Simulation summary

At the DFT-r2SCAN level, LaPt4Si2 in P42/mnm, No. 136 shows an average volume per atom of 17.1 Å^3/atom.

Measurements on LiAu3 (Pm-3m) find a volume of 15.68 Å³/atom (diffraction). According to DFT-PBEsol, LiAu3 in Pm-3m has an average volume per atom of 15.8 Å^3/atom.

Measurements on unstrained W (Im-3m) find a volume of 15.85 Å³/atom (298 K, diffraction). At the MACE-MPA-0 (machine-learned potential) level, body-centered cubic W (+2% biaxial strain parallel to (111)) shows an average volume per atom of 16.4 Å^3/atom.

At the r2SCAN+rVV10 level, BaNi2P2 in I4/mmm, No. 139 shows an average volume per atom of 18.1 Å^3/atom.

At the DFT-r2SCAN level, Rh(HF2)F2 in P21/c shows an average volume per atom of 11.0 Å^3/atom.

According to DFT-PBEsol, RbAlSiS4 in I222 has an average volume per atom of 27.2 Å^3/atom.

At the DFT-PBE level, ScRu2Be3 in P6/mmm, No. 191 shows an average volume per atom of 12.8 Å^3/atom.

According to PBE+U, γ-LiFeO2 in I41/amd, No. 141 has an average volume per atom of 9.3 Å^3/atom.

According to DFT-r2SCAN, Li3AuO2 in Fmmm, No. 69 has an average volume per atom of 12.1 Å^3/atom.

At the DFT-r2SCAN level, Li7NBr4 in Imm2, No. 44 shows an average volume per atom of 18.9 Å^3/atom.

According to DFT-PBEsol, TiRuAgCu in I-4m2, No. 119 has an average volume per atom of 14.0 Å^3/atom.

At the r2SCAN+rVV10 level, YBiTeI in R-3m, No. 166 shows an average volume per atom of 37.8 Å^3/atom.

According to DFT-r2SCAN, Cu3TaS4 in P-43m, No. 215 has an average volume per atom of 18.6 Å^3/atom.

At the DFT-r2SCAN level, anti-CdI2-type Ti2O shows an average volume per atom of 12.2 Å^3/atom.

Experimentally, YPd3 (Pm-3m) has a volume of 16.74 Å³/atom (diffraction). At the DFT-PBEsol level, AuCu3-type YPd3 shows an average volume per atom of 16.7 Å^3/atom.

According to DFT-PBE, SnSi3 in P-4m2, No. 115 has an average volume per atom of 23.9 Å^3/atom.

According to DFT-r2SCAN, MgSn2WO6 in R3, No. 146 has an average volume per atom of 16.5 Å^3/atom.

At the DFT-r2SCAN level, HfNb4GeB2 in I4/mcm shows an average volume per atom of 14.7 Å^3/atom.

Measurements on ZnS (F-43m) find a volume of 19.09 Å³/atom (diffraction). According to DFT-PBEsol, zinc-blende ZnS has an average volume per atom of 19.3 Å^3/atom.

In experiments on Mg2Au (Pnma), the volume is 19.01 Å³/atom (diffraction). At the DFT-r2SCAN level, Mg2Au in Pnma, No. 62 shows an average volume per atom of 19.0 Å^3/atom.

Experiment gives CuAlSe2 (I-42d) a volume of 21.54 Å³/atom (diffraction). At the PET-OMAD-S (machine-learned potential) level, chalcopyrite CuAlSe2 in I-42d, No. 122 shows an average volume per atom of 21.3 Å^3/atom.

As measured, unstrained AlAs (F-43m) has a volume of 22.67 Å³/atom (diffraction). At the DFT-PBEsol level, zinc-blende AlAs in F-43m, No. 216 (-0.75% biaxial strain parallel to (110)) shows an average volume per atom of 22.7 Å^3/atom.

At the DFT-r2SCAN level, SrAcMnFeO6 in F-43m shows an average volume per atom of 11.8 Å^3/atom.

At the DFT-PBE level, AlIn in P4/mmm, No. 123 shows an average volume per atom of 22.1 Å^3/atom.